With HSE06 hybrid DFT, we obtain for NaCu2O2 (space group Pnma) a calculated band gap of 2.61 eV. Experiment gives NaCu2O2 (Pnma) an optical gap of 2.25 eV (for light polarised along the Cu²⁺ chains, between 7 and 300 K, by spectroscopic ellipsometry, on a single crystal).

With HSE12s, we obtain for ordered Ba0.5Sr3.5PbTe5 (space group Amm2) a calculated band gap of 1.83 eV.

Calculations on MoRhNiAg (space group P4mm) with optPBE-vdW yield a calculated band gap of 0.00 eV.

With HSE06 hybrid DFT, we obtain for NaMgAsO4 (space group I-4) (at 10 GPa) a calculated band gap of 6.24 eV.

With HSE06 hybrid DFT, we obtain for In2AlP2As (space group P3m1) (biaxially strained by +1% in the (0001) plane) a calculated band gap of 1.71 eV.

Calculations on La3Zn4In4 (space group Immm) with r2SCAN meta-GGA yield a calculated band gap of 0.00 eV.

With DFT-LDA, we obtain for GeCl4 (space group C2/c) (P = 3 GPa) a calculated band gap of 3.71 eV.

Calculations on SiTe (space group Cmc2_1) with HSE06+D3 yield a calculated band gap of 1.11 eV. Experiment gives SiTe (amorphous) an optical gap of 1.24 eV (mobility edge to mobility edge transition, pump-probe reflectivity).

Calculations on Tl6SeI4 (space group P4/mnc) (based on the r²SCAN-rVV10 crystal structure) with DD-r²SCANH with spin-orbit coupling yield a calculated band gap of 2.05 eV. As measured, Tl6SeI4 (P4/mnc) has a band gap of 1.86 eV (tetragonal, direct).

With SOGGA, we obtain for ordered Ta0.25Nb0.75W0.5Mo1.5 (space group Immm) a calculated band gap of 0.00 eV.

With r2SCAN meta-GGA, we obtain for SrAuO2 (space group Pmma) a calculated band gap of 0.00 eV.

With r2SCAN meta-GGA, we obtain for SrMoO4 (space group C2/m) a calculated band gap of 4.55 eV.

Calculations on SrMnO3 (space group Pm-3m) with HSE06 hybrid DFT yield a calculated band gap of 1.91 eV. In the lab, SrMnO3 (4H hexagonal perovskite, P63/mmc) shows a band gap of 2.5 eV (film, UV-Vis transmission).

With HSE06+D3, we obtain for VPt3S4Se4 (space group Pm) a calculated band gap of 0.70 eV.

With r2SCAN meta-GGA, we obtain for Li2Si2O5 (space group Pbcn) a calculated band gap of 6.12 eV.

With HSE06+D3(BJ), we obtain for C3H6O (space group P21/c) (at 6 GPa) a calculated band gap of 5.19 eV.

Calculations on the (010) WAlO4 surface (space group Cmmm) (film 13.3 angstroms in thickness) with r²SCAN+rVV10 yield a calculated band gap of 0.00 eV.

With HSE06 hybrid DFT, we obtain for HgZnSe2 (space group R3m) a calculated band gap of 0.76 eV.

With GGA-PBEsol, we obtain for TiAl2 (space group Cmmm) ((100) plane strained biaxially by -3%, remaining dimensions unchanged) a calculated band gap of 0.00 eV.

With HSE06 hybrid DFT, we obtain for Cs2RbTl3Br6 (space group C2/m) a calculated band gap of 4.04 eV.

With HLE17, we obtain for ordered YGa0.5In0.5N2 (space group Cmmm) (remark: doubtful: the cell's symmetry or starting geometry may have kept it from a lower structure) a calculated band gap of 0.62 eV.

Calculations on orthorhombic Cu2ZnSiSe4 with GLLB-SC yield a calculated band gap of 1.61 eV. Experiment gives Cu2ZnSiSe4 (Pmn21) a band gap of 2.2 eV (wurtz-stannite, 300 K, indirect).

Calculations on HgAl2GeSb4 (space group I-4) with HSE06 hybrid DFT yield a calculated band gap of 0.32 eV.

With GGA-PBEsol, we obtain for Ag3LaAs2 (space group P-3m1) a calculated band gap of 0.00 eV.

Calculations on SrLa3Rh4O12 (space group Pm) with HSE06 hybrid DFT yield a calculated band gap of 0.00 eV.

Calculations on ordered Cd0.25Zn0.75Se (space group I-42m) with HSE06 hybrid DFT yield a calculated band gap of 2.16 eV. Experiment gives Cd0.25Zn0.75Se (alloy, F-43m) a band gap of 2.46 eV (film, 15 K, photoluminescence).

Calculations on KBaBiPoO6 (space group P2_1/m) with HSE06 hybrid DFT yield a calculated band gap of 0.00 eV.

With HSE06 hybrid DFT, we obtain for Ta3Cr8Al (space group P3m1) a calculated band gap of 0.00 eV.

With BEEF-vdW, we obtain for Ru2NiSn3 (space group Cmmm) a calculated band gap of 0.00 eV.

Calculations on chalcopyrite MgSiAs2 (P = 2 GPa) with B1WC yield a calculated band gap of 1.81 eV. Experiment gives MgSiAs2 (I-42d) at ambient pressure a band gap of 1.83 eV.

Calculations on Hf2PtS2Se4 (space group Cm) with GW (G0W0 from PBEsol) yield a calculated band gap of 1.47 eV.

Calculations on Al5N2PAs2 (space group R3m) with HSE06 hybrid DFT yield a calculated band gap of 0.00 eV.